We ran DFT (PBEsol) on CO2 [C2, no. 5] (biaxial ε_∥ = -2%, (001) plane) and found that its static permittivity is 5.4. In the lab, unstrained CO2 (Pa-3) shows a static permittivity of 2.12 (polycrystal, 96% dense, time-domain reflectometry).
We ran r2SCAN meta-GGA on Ca3ZnAl4O10 [Pca21, no. 29] and found that its static permittivity is 9.3.
When BeLiVO4 [I-4, no. 82] (biaxial ε_∥ = +1.5%, (100) plane) is calculated with r2SCAN meta-GGA, the static permittivity is 7.5.
We ran r2SCAN+D3(BJ)-ATM on Rb3TaSe2Po2 [Fmm2] and found that its static permittivity is 7.3.
We ran r2SCAN+U and HSE06 on Cu3Ni(OH)6Cl2 [R-3m] and found that its static permittivity is 6.5.
We ran DFT (PBEsol) on BaCa2SeO6 [R-3, no. 148] (biaxial ε_∥ = +2%, (0001) plane) and found that its static permittivity is 14.8.
We ran r2SCAN and r2SCAN+rVV10 on Rb2Te5 [C2/m, no. 12] and found that its static permittivity is 19.9.
When Na2CdGeSe4 [I-4, no. 82] is calculated with DFT (PBEsol), the static permittivity is 9.8.
We ran DFT (PBEsol) on YInGe2O7 [C2, no. 5] (biaxial ε_∥ = +1%, (001) plane) and found that its static permittivity is 11.3.
When Na2PtS2 [Cmc21, no. 36] is calculated with r2SCAN meta-GGA, the static permittivity is 10.5.
We ran r2SCAN and r2SCAN+rVV10 on AlPS4 [I222, no. 23] and found that its static permittivity is 5.2.
We ran r2SCAN+U and HSE06 on Ag6NiF8 [R-3, no. 148] and found that its static permittivity is 10.4.